Simulation summary

According to r²SCAN, ordered Sn0.375Ge0.625 (Ama2) has a V/N of 27 Å³ per atom.
According to r²SCAN, wurtzite indium(III) phosphide (P63mc) has a V/N of 26 Å³ per atom. Experimentally, InP (F-43m) has a volume of 25.03 Å³/atom (diffraction).
At the r²SCAN level, Hf5Si4 (P63/mcm) shows a V/N of 18 Å³ per atom.
At the r2SCAN+rVV10 level, Ag2CdGeTe3Se (Cm) shows a V/N of 30 Å³ per atom.
According to r²SCAN, Mg3Co2Si (Fd-3m) has a V/N of 15 Å³ per atom.
According to GFN1-xTB (tight binding), silicon carbide (SiC) (C2/m) (-1.2% uniaxial strain parallel to [100]) has a V/N of 11 Å³ per atom. Measurements on unstrained SiC (R3m) find a volume of 10.33 Å³/atom (diffraction).
According to r²SCAN, La2Au4Ga3Ge (P-4m2) has a V/N of 21 Å³ per atom.
At the HSE level, Ti2MoNi (Cmmm) shows a V/N of 15 Å³ per atom.